DFT results

At the DFT-HSE06 level, the francium technetium oxide Fr4TcO5 [No. 79] shows a theoretical band gap of 2.03 eV.

According to r2SCAN+rVV10, VSb2Se4 [C2/m] (at 600 K) has a lattice thermal conductivity (b) of 1.9 W/(m K).

At the DFT-r2SCAN level, the (100) surface of Cs2AgBiCl6 [I4/m] (7.5 Å film) shows a surface ionization energy of 6.38 eV. Measurements on Cs2AgBiCl6 (Fm-3m) find a surface ionisation energy of 6 eV (film, UPS).

According to SCAN, LaPdGa2Si [I4mm] (remark: doubtful: it includes the strain energy of another functional's geometry) has a formation energy of -0.83 eV/atom.

At the r2SCAN+U level, the cesium copper palladium fluoride Cs2Cu3PdF12 [No. 166] shows an energy above hull of 0.0 meV/atom and a density of 4.58 g/cm³.

According to DFT-PBEsol, the Sr-Cu-Pt-Ga compound SrCuPtGa2 [No. 119] has a lowest optical phonon at the zone centre (negative if imaginary) of 37.41 cm⁻¹.

According to r2SCAN+U, FeGaF6 [R-3] (at 600 K) has a lattice thermal conductivity (a) of 3.7 W/(m K), a lattice thermal conductivity (b) of 3.7 W/(m K) and a lattice thermal conductivity (c) of 5.2 W/(m K).

According to DFT-r2SCAN, the yttrium gallium nitride YGa3N4 [No. 25] (remark: without LO-TO splitting) has a highest zone-center phonon of 695 cm-1.

At the r2SCAN+rVV10 with dielectric-dependent hybrid r2SCAN band edges level, a Ga2AsP(100) (P-4m2) [zincblende (110)]/AlInP2(112) (P-4m2) [zincblende (110)] stack, fit 3 (remark: not checked against measurements) shows a valence offset (film less substrate) of 0.52 eV and a conduction offset (film less substrate) of -0.01 eV.

According to r2SCAN+rVV10, the potassium tin selenide K4SnSe4 [No. 62] has an elastic constant (C11) of 18.6 GPa, an elastic constant (C12) of 9.5 GPa, an elastic constant (C13) of 14.2 GPa, an elastic constant (C22) of 32.3 GPa, an elastic constant (C23) of 17.3 GPa and an elastic constant (C33) of 32.4 GPa.

According to DFT-r2SCAN, Sn-119 Mossbauer data on Cs-Sn compound CsSn [No. 142] has an isomer shift against CaSnO3 or SnO2 (Sn) of 2.28 mm/s, a quadrupole splitting (Sn) of 0.34 mm/s, a field gradient Vzz (Sn) of -3.92 ×10²¹ V/m² and a field gradient's asymmetry (Sn) of 0.56.

According to PBEsol+DMFT, FePb3SeTe3 [No. 160] (remark: not the ground state) has a largest lasting moment of a d shell in the paramagnet of 3.134 μB and a largest instantaneous moment of a d shell of 3.198 μB.

At the DFT-HSE06 level, V(PO4)F [No. 2] shows a theoretical least direct gap of 2.84 eV.

At the DFT-r2SCAN level, Sc2Ag4Zn5 [Fmmm] shows a mean Bader charge (Sc) of 1.58 e, a mean Bader charge (Ag) of -0.66 e and a mean Bader charge (Zn) of -0.10 e.

At the DFT-r2SCAN level, Ti5SbP2 [No. 140] shows a bulk modulus of 145 GPa.

At the DFT-PBEsol level, Vac_O (q = 0) (next to 2 Ti) in barium zirconium titanium oxide Ba3ZrTi2O9 [No. 38] (30-atom supercell) shows a theoretical widest gap near the Fermi level of 2.268 eV and a theoretical gap between filled and empty levels of 0.000 eV.